Computed values

NaCuTe (P63/mmc)
functional: DFT-HSE06
theoretical direct band gap: 1.69 eV

Li5CuN2 (Pmmm)
functional: DFT-HSE06
theoretical electronic band gap: 1.1 eV

Ti3NbAl2C2 (P3m1)
functional: DFT-PBE
average DOS within approximately ±0.4 eV of the Fermi level: 0.382 states/eV per atom

cubic ReO₃, -3% biaxial strain in (111), no Poisson relaxation
functional: DFT-PBEsol
remark: doubtful
average DOS within approximately ±0.2 eV of the Fermi level: 0.198 states/eV per atom

zinc-blende AlSb, -1.5% strain applied along the [001] axis
functional: PBEsol on HSE06 bands + SOC
electron mobility (directional average, 300 K): 537.1 cm²/(V s)
longitudinal electron mobility (parallel to stress, 300 K): 164.7 cm²/(V s)
μ_n (⊥ stress, avg., 300 K): 723.3 cm²/(V s)
p-type carrier mobility at 300 K (orientational average): 736.4 cm²/(V s)
longitudinal hole mobility μ_h (along the stress, T = 300 K): 930.1 cm²/(V s)
μ_p (⊥ stress, avg., 300 K): 639.5 cm²/(V s)
expt.: unstrained AlSb (F-43m): electron mobility = 200 cm²/(V s) (298 K); unstrained AlSb (cubic, F-43m): hole mobility = 420 cm²/(V s) (300 K)

Cd1 S2 Zn1 (P4̄m2, No. 115)
functional: GW (G0W0 from PBE)
theoretical min. direct gap: 2.297 eV

B10 Hf2 Tb3 (P6/mmm, No. 191)
functional: DFT-PBE
mass density: 9.26 g/cm^3
ΔE vs. competing phases: 5 meV/atom
total DOS at the Fermi energy: 0.25 per eV per atom

Cl1 Ir1 Te1 (P6₃mc, No. 186), start: r²SCAN
functional: G0W0 from r²SCAN
lowest direct r2SCAN+G0W0 bandgap: 2.44 eV
energy of the minimum direct gap above E_g in r²SCAN-based G₀W₀: 0.27 eV

Re2 Ti1 V1 (Fm3̄m, No. 225)
functional: DFT-r2SCAN
mean atomic volume: 14 Å3/atom

As2 H3 O9 Ta1 (Cc, No. 9)
functional: DFT-r2SCAN
mass density: 4.65 g/cm^3
ΔE vs. competing phases: 21 meV/atom
cohesive energy: 4.70 eV atom⁻¹

Na3BN2 (I4/mmm)
functional: DFT-r2SCAN
remark: without LO-TO splitting
top zone-centre optical mode: 1705 cm^-1

Br1 F2 Ge1 Na1 (P2₁/m, No. 11)
functional: DFT-r2SCAN
electron Fröhlich coupling constant α: 5.96
dimensionless Fröhlich parameter α (holes): 11.35
average LO phonon energy: 26 meV
high-frequency dielectric constant ε_∞ used in the polaron model: 2.69
static dielectric constant used in the polaron calculation: 6.9

hcp Sc (P6₃/mmc, No. 194)
functional: DFT-PBEsol
elastic modulus C13: 29.67 GPa
elastic modulus C33: 105.7 GPa
elastic modulus C44: 32.51 GPa
Hill-averaged Poisson ratio: 0.250
v_L (polycrystal): 5.717 km s⁻¹
shear sound speed (polycrystalline): 3.301 km s⁻¹
expt.: C13 = 29.4 GPa (hcp, single crystal, 298 K), C33 = 106.9 GPa (α, hcp, 300 K), C44 = 27.2 GPa (α, close-packed hexagonal, single crystal, 300 K), Poisson's ratio = 0.279 (polycrystal, 295 K), longitudinal speed of sound = 5.57 km/s (polycrystal, transducer transit time), transverse speed of sound = 3.07 km/s (polycrystal, transducer transit time)

wurtzite GaP (P6₃mc, No. 186)
functional: DFT-PBEsol
remark: without LO-TO splitting
top zone-centre optical mode: 366 cm^-1
expt.: GaP (F-43m): highest zone-centre phonon = 364.8 cm⁻¹ (far-infrared ellipsometry)

Cs2 I6 Pd1 (I4/mmm, No. 139), spin polarization neglected
functional: r²SCAN+rVV10
mass density: 5.20 g/cm^3
cohesive energy: 2.56 eV atom⁻¹

Cd1 F2 O1 Zn1 (Cc, No. 9)
functional: rev-vdW-DF2
mean atomic volume: 13 Å3/atom

scheelite-type BaMoO4 (I41/a)
functional: HSE06@PBE
theoretical min. direct gap: 5.866 eV
expt.: optical gap = 4.3 eV (scheelite, powder, solid-state synthesis at 900 C, crystallite size 154 nm, UV-Vis absorption)

Sr3LaBi2 (Immm)
functional: vdW-DF
average DOS within approximately ±0.4 eV of the Fermi level: 0.779 states/eV per atom

S2 Se2 Sn1 Ti1 (P3m1, No. 156)
functional: PBE+D3(BJ)
mean atomic volume: 22 Å3/atom

YbF2 (P-62m)
functional: the free ion's multiplets
effective paramagnetic moment μ_eff of the isolated f-electron ion at 300 K: 0.00 Bohr magnetons

lucabindiite (KAs₄O₆Cl)
functional: DD-r²SCANH with spin-orbit coupling
smallest vertical gap relative to the band gap E_g, both from DD-r2SCANH: 0.14 eV

Cl6 Rb1 Sc2 (Fd3̄m, No. 227), spin polarization neglected
functional: DFT-r2SCAN
mass density: 2.28 g/cm^3
cohesive energy: 4.09 eV atom⁻¹
total DOS at the Fermi energy: 1.51 per eV per atom

diamond (C), +1.6% strain applied along the [001] axis
functional: DFT-PBEsol
remark: without LO-TO splitting
top zone-centre optical mode: 1298 cm^-1
expt.: unstrained C (diamond, Fd-3m): highest zone-centre phonon = 1332.3 cm⁻¹ (triply degenerate, only first-order mode, Raman)

B1 Nb1 Ni1(010) (Cmcm, No. 63)
functional: RPBE
E_ad of H using RPBE: -0.58 eV
E_ads of CH₃ (RPBE): 0.53 eV
RPBE ΔΔE_ads (H − CH₃): -1.12 eV

Mg3PbSe4 (P-43m)
functional: GW (G0W0 from PBE)
theoretical min. direct gap: 2.706 eV

WC-type MoN (P6̄m2, No. 187)
functional: DFT-r2SCAN
mass density: 9.06 g/cm^3
cohesive energy: 5.62 eV atom⁻¹
total DOS at the Fermi energy: 0.53 per eV per atom
expt.: MoN (hexagonal): density = 9.18 g/cm³ (theoretical density)

L21 Mn₂VAl, double counting: fixed, kelvin: 600
functional: PBEsol+DMFT at 600 K with a fixed double counting, paramagnetic
energy gap from paramagnetic DMFT: 0.0 eV
DMFT mass enhancement 1/Z: 2.0
electronic specific heat coefficient γ per formula unit from dynamical mean-field theory: 24.4 mJ/(mol K²)
maximum persistent local moment μ_loc (one Cartesian component, paramagnetic DMFT): 0.9 Bohr magnetons
maximum instantaneous local moment along a single axis (DMFT): 2.12 Bohr magnetons

As1 Ni6 (P6₃/m, No. 176)
functional: DFT-PBE
total magnetic moment per atom: 0.0 Bohr magnetons per atom

Ca4 Li3 N4 Rh1 (Pm, No. 6)
functional: DFT-r2SCAN
total magnetic moment per atom: 0.0 Bohr magnetons per atom

Hf1 N1 Nb1 (P4/nmm, No. 129)
functional: DFT-PBEsol
minimum optical phonon frequency ω_min at the Γ point (imaginary modes negative): 121.3 cm^-1
phonon-limited in-plane resistivity ρ_ab at 300 K: 21.48 μΩ·cm
300 K lattice-scattering resistivity along c: 34.22 μΩ·cm
electron-phonon coupling strength λ: 0.510
300 K electron mean free path: 5.628 nm

Mg3ZnO4 (P4/mmm), -0.8% biaxial strain in the (001) plane
functional: DFT-r2SCAN
theoretical min. direct gap: 4.452 eV

Co2 Hf1 (P6₃/mmc, No. 194)
functional: DFT-r2SCAN
mean atomic volume: 14 Å3/atom
expt.: Co2 Hf1 (Fd-3m): volume = 13.68 Å³/atom (diffraction)